First-principles data

We ran r2SCAN on Sc2TiInN (No. 123) and found that its σ_abs/V for a small spherical nanoparticle in water at λ = 400–700 nm is 12 μm²/μm³ and its σ_abs/V for a small spherical nanoparticle in water at λ = 700–1350 nm is 4.8 μm²/μm³.

We ran r²SCAN+rVV10 on tetragonal NiSi3P4 (101) with an orthorhombic SrSn (001) overlayer and found that its minimum interfacial distance is 2.54 angstrom and its interface dipole potential is -2.06 eV.

We ran MACE-MPA-0 (machine-learned potential) on Ag2GeTe2Se (No. 36) and found that its volume per atom is 30.5 Å3/atom.

In the lab, BaS (Fm-3m) shows a volume of 32.58 Å³/atom (diffraction). When BaS (Cmcm) is calculated with HSE06+D3, the volume per atom is 28.7 Å3/atom.

We ran r2SCAN on Pb2ZnSi2O7 (P-421m) and found that its shortest Si–O bond length is 1.60 angstrom, its shortest Zn–O bond length is 1.96 angstrom and its shortest Pb–O bond length is 2.29 angstrom.

When Y2NiIrAl (No. 44) is calculated with r2SCAN, the real part of the dielectric constant at a wavelength of 633 nm is -0.37 and the imaginary part of the relative permittivity at 633 nm is 17.

We ran r²SCAN+U on Mg30MnFeO32 (No. 47) and found that its net magnetic moment μ is 0.02 μB/atom.

When La4BCl4 (No. 12) is calculated with r²SCAN+rVV10, the lightness in the CIE L*a*b* color space is 60, the a* coordinate in CIELAB color space is -1, the yellowness (b*) is 7 and the CIELAB chroma C* is 7.

We ran r2SCAN on Ba2MgTaO6 (No. 225) and found that its formation energy from the elements is -3.02 eV per atom.

When an isolated Mn solute atom in L12-ordered CrPt3 is calculated with r2SCAN (remark: it replaces Cr; with a chemical potential of -1.19 eV for the replaced atom), the dissolution energy from the elemental solute is -1.89 eV.

When Y2TaN3O (No. 71) (at 15 GPa) is calculated with N12-SX, the calculated band gap Eg is 1.18 eV.

We ran r²SCAN+rVV10 on Sn5O6 (No. 14) and found that its G is 28.7 GPa, its modulus of elasticity is 67.2 GPa, its transverse contraction ratio is 0.17, its theoretical density is 6.05 g cm⁻³, its bulk modulus is 27.5 GPa and its A^U is 2.4.

When Sr2RuNbO6 (I4/m) is calculated with r2SCAN, the Vzz at the Sr nucleus is -2.49 ×10²¹ V/m², the asymmetry parameter of the electric field gradient at Sr is 0.00, the Sr quadrupolar coupling constant CQ (absolute value) is 18.4 MHz, the highest pure quadrupole resonance frequency of strontium is 3.07 MHz, the Vzz at the Ru nucleus is -5.04 ×10²¹ V/m² and the asymmetry parameter of the electric field gradient at Ru is 0.00.

When BaTmF5 (No. 15) is calculated with r2SCAN, the effective mass of holes at 2° to the bc-plane normal is 3.4 m₀, the hole effective mass at 2 degrees from the crystallographic c direction is 7.7 m₀ and the b-axis hole mass mh,b is 22 m₀.

We ran r²SCAN+U on MnCr2VO8 (No. 65) and found that its volume per atom is 9.5 Å3/atom.

We ran r²SCAN+rVV10 on tetragonal InPS4 (100) with a bcc Ta (110) overlayer and found that its minimum interfacial distance is 2.40 angstrom and its interface dipole potential is -0.438 eV.

When a Ba2ZnS3(012) slab (No. 62) is calculated with r2SCAN, the surface energy per unit area is 0.47 J/m^2.

We ran r²SCAN+rVV10 on NiSi2Se5F (Cmmm) and found that its formation energy from the elements is -0.67 eV per atom.

We ran AM05 on CsSe3Cl (No. 160) and found that its lowest optical-branch frequency at the BZ center (negative for an imaginary mode) is -59.73 cm⁻¹.

We ran r2SCAN on Fe2Pd3Pt3 (Pmmm) and found that its Vzz at the Fe nucleus is 1.57 ×10²¹ V/m² and its asymmetry parameter of the electric field gradient at Fe is 0.66.

When GeSiC (No. 156) (at 6 GPa) is calculated with GFN1-xTB (tight binding), the lowest optical-branch frequency at the BZ center (negative for an imaginary mode) is -28.48 cm⁻¹.

When MoAl2 (P6422) is calculated with EAM (force field), the lowest optical-branch frequency at the BZ center (negative for an imaginary mode) is -86.10 cm⁻¹.

In experiments on Sc (P63/mmc), the C33 is 107 GPa (hcp, 300 K), the C44 is 27.7 GPa (295 K, measured values compiled by Hearmon) and the C66 is 29.8 GPa (hcp, 300 K). We ran LDA on hcp Sc (P63/mmc) and found that its elastic constant C33 is 113 GPa, its elastic constant C44 is 34.7 GPa and its elastic constant C66 is 37.0 GPa.

When ThPt3 (No. 194) is calculated with r2SCAN, the G is 58 GPa and the modulus of elasticity is 158 GPa.

We ran r2SCAN on LuMn6Ge6 (No. 191) and found that its Lu 5d electron count per atom (filled states) is 2.5, its barycentre of the filled part of the Lu 5d band referenced to the Fermi energy is -3.34 eV, its Lu 4f electron count per atom (filled states) is 14, its barycentre of the filled part of the Lu 4f band referenced to the Fermi energy is -4.66 eV, its Mn 3d electron count per atom (filled states) is 5.9 and its barycentre of the filled part of the Mn 3d band referenced to the Fermi energy is -2.09 eV.

We ran r2SCAN on Pt4GaSn (No. 123) and found that its imaginary part of the interband dielectric function at 3 eV is 9.4 and its imaginary part of the interband dielectric function at 5 eV is 6.6.

We ran r2SCAN on Na5BrCl4 (No. 166) and found that its average net Bader charge per Na atom is 0.88 e, its average net Bader charge per Br atom is -0.87 e and its average net Bader charge per Cl atom is -0.88 e.

When Sc4CoRh2Au (No. 166) is calculated with r2SCAN, the volume per atom is 17.1 Å3/atom.

When a zirconium substitutional on scandium in Sc2NiAl8 (No. 123) (1 in 8) is calculated with r2SCAN, the ΔE_sub is -0.10 eV.

We ran r²SCAN with HSE06 band edges on Eu on Ga's site in CuPt-ordered GaAlAs2 (R3m) (in the growth that favours it most) (remark: further charges may be stable) and found that its energy of formation for net charge +2 with the electron chemical potential at the VBM is 3.11 eV, its energy of formation for net charge 0 with the electron chemical potential at the VBM is 2.52 eV and its energy of formation for net charge -1 with the electron chemical potential at the VBM is 3.52 eV.

When RbKUF6 (No. 163) is calculated with r²SCAN+U, the μ_0M_s is 0.12 T.

When W2MoTe2Se4 (No. 156) is calculated with r²SCAN and r²SCAN+rVV10, the highest polar LO phonon frequency is 303 cm⁻¹.